{"compound": "L12 Ni3Ge", "space_group": "Pm-3m", "system": "on the lattice of Mn3Ge", "method": "GGA-PBEsol", "DOS within ~0.2 eV of E_F [states/eV per atom]": 0.640, "average v_F [10⁵ m/s]": 1.362, "modulus of rigidity (Hill average) [GPa]": 79.59, "polycrystalline Young's modulus (Hill) [GPa]": 205.3, "C11 [GPa]": 244.0, "C12 [GPa]": 122.0, "experiment": "unstrained Ni3Ge (Pm-3m): C11 263 GPa (single crystal), C12 143 GPa (single crystal)"}
{"compound": "cubic ZrPtGe", "space_group": "F-43m", "system": "at 4.5 GPa", "method": "r²SCAN", "atomic volume [Å^3/atom]": 19.1, "experiment": "ZrPtGe (Pnma) at ambient pressure: volume 16.91 Å³/atom (295 K, diffraction)"}
{"compound": "huntite-type YbAl3(BO3)4", "system": "evaluated at temperature T = 600 K", "method": "r²SCAN", "κ_L [W m-1 K-1]": 3.7, "monoisotopic lattice thermal conductivity [W m-1 K-1]": 3.7, "phonon thermal conductivity for a grain size of 100 nm [W m-1 K-1]": 3.5, "lattice heat diffusivity [mm²/s]": 0.95, "volumetric heat capacity at constant volume [MJ/(m³ K)]": 3.85, "heat-capacity-weighted phonon–phonon linewidth in per cent of frequency": 3.1}
{"compound": "monoclinic FeRuPd6Ni4", "space_group": "C2/m", "method": "HSE", "atomic volume [Å^3/atom]": 13.9}